DFT results

## BiAlO₃/YAlO₃ heterojunction, (001) orientation, at the in-plane lattice constant of BiAlO₃
a dielectric-dependent hybrid+SOC results
remark: this method failed a lab check: barrier for electrons
CBM of the second layer relative to the first layer: 3.465 eV

## 3C-carborundum (space group F4̄3m), Si on the C site (Si_C)
r2SCAN with HSE06 band edges results
ZPL (e⁻ capture at q = +1): 1.65 eV
relaxation energy for electron capture in charge state +1: 0.28 eV
mean phonon energy ħω for electron capture at q = +1: 87 meV
HR factor S, lower limit (e⁻ capture, charge state +1): 3.2
classical barrier for nonradiative electron capture in the +1 charge state: 1.70 eV
luminescence band maximum for radiative capture of an electron by the defect with charge +1: 1.37 eV

## YAG (yttrium aluminum garnet), Zr substituting for Al (Zr_Al), 16a site (0, 0, 0), most favorable growth conditions for the defect
r2SCAN with HSE06 band edges results
remark: further charges may be stable
formation energy at the VBM for charge state +1: -3.94 eV
formation energy at the VBM for charge state 0: 1.37 eV
formation energy at the VBM for charge state -1: 7.82 eV

## ZnBa₈ (space group Fmmm)
r2SCAN results
Vzz at the Zn nucleus: -2.78 ×10²¹ V/m²
zinc electric field gradient (EFG) asymmetry parameter: 0.32
magnitude of CQ(Zn): 8.20 MHz
highest NQR transition frequency for Zn: 2.41 MHz

## CoSr₃ON₂ (space group P4/mmm)
r2SCAN results
per-axis rms displacement of Sr atoms from equilibrium at 298 K: 0.081 Å
per-axis rms displacement of Co atoms from equilibrium at 298 K: 0.085 Å
per-axis rms displacement of O atoms from equilibrium at 298 K: 0.098 Å
per-axis rms displacement of N atoms from equilibrium at 298 K: 0.088 Å

## Al₂Mg₂Te₂S₃ (space group P3̄m1), temperature: 300 K
r2SCAN+rVV10 results
frequency at 50% cumulative lattice thermal conductivity for 100 nm grains: 72 cm^-1
frequency at 90% cumulative lattice thermal conductivity for 100 nm grains: 147 cm^-1

## Sr₂OTe (space group P4/nmm)
r2SCAN+rVV10 results
E above hull: 1 meV atom⁻¹
E_coh: 4.85 eV per atom
mass per unit volume: 4.94 g/cm³
ΔHf (incl. SOC): -2.536 eV per atom

## SnCr₄Se₈ (space group F4̄3m)
r2SCAN results
Cr 3d PDOS per atom integrated over occupied states: 4.7
centroid of the occupied Cr 3d PDOS (EF = 0): -1.92 eV
Sn 5s PDOS per atom integrated over occupied states: 1.3
centroid of the occupied Sn 5s PDOS (EF = 0): -8.28 eV
Sn 5p PDOS per atom integrated over occupied states: 1.9
Se 4p PDOS per atom integrated over occupied states: 4.5

## SnDyO (space group P4/nmm)
MACE-MPA-0 (machine-learned potential) results
remark: not the ground state
volume per atom: 21 A^3/atom

## Sn₂PtZr₆ (space group P6̄2m)
r2SCAN results
C11: 196 GPa
C12: 76.5 GPa
C13: 97.7 GPa
C33: 147 GPa
C44: 74.5 GPa

## UNaO₄ (space group R3̄m), biaxially strained by +1.2% in the (0001) plane
PBEsol results
computed energy gap: 0.0 eV

## MnNiTe₄ (space group P2/m)
r2SCAN+rVV10 results
free-carrier plasma frequency: 4.11 eV
rms band velocity at the Fermi level: 6.22 ×10⁵ m/s
ρλ: 19.2 ×10⁻¹⁶ Ω m²
minimum unscreened plasma frequency: 3.91 eV
maximum Drude plasma frequency: 4.34 eV
ρλ along the most favorable axis: 17.2 ×10⁻¹⁶ Ω m²

## HgRb₂F₈ (space group C2/m)
r2SCAN shifted to the HSE06 gap results
long-wavelength refractive index: 1.67
ε_inf: 2.78
refractive index n (λ = 589 nm): 1.76
birefringence in the long-wavelength limit: 0.110
optical anisotropy Δn (589 nm): 0.148
direct absorption onset at α = 1 μm⁻¹: 2.68 eV

## ordered GeSe₀.₂S₀.₈ (space group C2/m)
r2SCAN+SOC results
remark: The undoped crystal's own electrons and holes change the coefficient by 10 μV/K or more up to 10¹⁸ per cm³ at 300 K, up to 10¹⁹ at 600 K and up to 10¹⁹ at 900 K, and the second set's often at heavier doping and lower temperature too. Those values hang on the gap, and on giving electrons and holes the same relaxation time. r2SCAN usually makes a gap too narrow. HSE06 gives these bands a gap of 0.14 eV
electrical conductivity per relaxation time σ/τ of the undoped material in its most conductive direction at room temperature: 1.2 ×10¹⁸ per Ω m s
electrical conductivity per relaxation time σ/τ of the undoped material in its most conductive direction at 600 K: 3.9 ×10¹⁸ per Ω m s
electrical conductivity per relaxation time σ/τ of the undoped material in its most conductive direction at 900 K: 7.9 ×10¹⁸ per Ω m s
electrical conductivity divided by relaxation time (undoped, second-best conducting axis, 300 K): 1.1 ×10¹⁸ per Ω m s
electrical conductivity divided by relaxation time (undoped, second-best conducting axis, 600 K): 3.7 ×10¹⁸ per Ω m s
electrical conductivity divided by relaxation time (undoped, second-best conducting axis, 900 K): 7.9 ×10¹⁸ per Ω m s

## Ga₄CuLa₅ (space group P4/mmm)
r2SCAN results
N(EF): 0.77 per eV per atom

## CuBa₃Sb₂O₉ (space group C2/m)
HSE06 results
computed Eg (direct): 1.85 eV
computed band-gap energy (incl. SOC): 1.78 eV

## CuPd₄Mg₅ (space group P4/mmm)
r2SCAN results
remark: elastically unstable
mass per unit volume: 6.50 g/cm³

## cubic lanthanum gallium oxide
GW (G0W0@r2SCAN) results
computed energy gap: 5.0 eV
experimental value: LaGaO3 (Pnma): band gap 4.4 eV

## Zn₄P₆ON₁₂ (space group I4̄3m), N self-interstitial (Nᵢ), equilibrated with the crystal's decomposition phases
r2SCAN with HSE06 band edges results
formation energy at the VBM for charge state +1: 2.52 eV
formation energy at the VBM for charge state 0: 3.83 eV
formation energy at the VBM for charge state -1: 7.02 eV

## In₂PdY₅ (space group Pbam)
r2SCAN results
magnitude of CQ(In): 201 MHz
highest NQR transition frequency for In: 33.5 MHz

## HP-bismuth trioxide
r2SCAN results
specific isochoric heat capacity cv at T = 298 K: 0.230 kJ/(kg K)

## Cu₄Ge₂Se₃S₃ (space group Pmm2), (1+1) SL
TM results
remark: doubtful: it includes the strain energy of another functional's geometry
formation enthalpy: -0.2 eV per atom

## Al₃InAu₄Y₂ (space group P4̄m2)
r2SCAN results
modulus of rigidity (G): 31.8 GPa
Young modulus: 86.8 GPa
Poisson's ratio: 0.37
mass per unit volume: 9.50 g/cm³
incompressibility K: 107 GPa
universal anisotropy index (5G_V/GR + KV/KR − 6): 0.32

## LaSrSi₂ (space group Cmcm)
r2SCAN results
Vzz at the Si nucleus: 2.72 ×10²¹ V/m²
silicon electric field gradient (EFG) asymmetry parameter: 0.96